Calculated properties

At the r2SCAN level, Co5MnS8 in F-43m shows an occupation n_3d per Co atom of 7.6, an occupied Co 3d band centre relative to the VBM of -1.87 eV, an occupation n_3d per Mn atom of 5.3, an occupied Mn 3d band centre relative to the VBM of -2.89 eV, an occupation n_3p per S atom of 4.6 and an occupied S 3p band centre relative to the VBM of -3.88 eV. According to r2SCAN+U, CeO8P2Yb in C2 has a calculated E_gap of 0.00 eV. According to r2SCAN, AgSc3Zn8 in P3m1 has a Sc 3d partial density of states at the Fermi level per eV per Sc atom of 1.35, an Ag 4d partial density of states at the Fermi level per eV per Ag atom of 0.062 and a Zn 3d partial density of states at the Fermi level per eV per Zn atom of 0.014. According to r2SCAN, BCo2PY in I4mm has a CIELAB lightness of 75, an a* coordinate in CIELAB color space of -5, a CIE b* of 11 and a chroma in the CIE L*a*b* colour space of 12. According to r2SCAN0, Br2Pb in R-3m has a calculated E_gap of 4.29 eV. As measured, Br2Pb (Pnma) has an optical gap of 3.93 eV (8 K, two-photon excitation spectroscopy). At the r2SCAN level, As6Sc5Zr5 in Amm2 shows a volume of 19.5 A^3/atom. According to r2SCAN+SOC, electrons in 10H-ZnS in P63mc has a Seebeck coefficient at 600 K and a carrier concentration of 1e+18 cm⁻³ of -385 uV/K, a Seebeck coefficient at 600 K and a carrier concentration of 1e+19 cm⁻³ of -194 uV/K and a Seebeck coefficient at 600 K and a carrier concentration of 1e+20 cm⁻³ of -64 uV/K. At the r2SCAN shifted to the HSE06 gap level, Ce2AcNpO8 in Pmmm shows a direct absorption onset at α = 1 μm⁻¹ of 2.92 eV, a calculated absorption onset relative to the band gap of 0.09 eV, a direct absorption onset at α = 10 μm⁻¹ of 3.12 eV, a coefficient of direct absorption for 589 nm light of 0.00 per μm and an ideal solar conversion efficiency of a 0.5 micron thick PV cell without phonon-assisted absorption of 5.3 %. According to r2SCAN, Ca2O6RuYb in P21/c (at 300 K) has a Λ_median of heat-carrying phonons of 38 nm, a median group velocity v_g of the heat carriers of 3.2 km s⁻¹ and a median lifetime of heat-carrying phonons of 8.6 ps. At the r2SCAN+rVV10 level, an orthorhombic KAuO2(010)/orthorhombic BaPdS2(110) junction shows a work of interfacial separation of 0.73 J/m2, a shortest nearest-neighbor distance across the interface of 3.01 Å and an interface dipole potential of -1.37 eV. At the r2SCAN+D3(BJ) level, Al4Se4BrClI2 in P1 (remark: doubtful) shows a hole effective mass m_h* harmonically averaged over directions of 0.720 m₀. At the r2SCAN level, Ga5HfMn2(001) in I4/mmm shows a surface energy γ of 1.42 J/m2.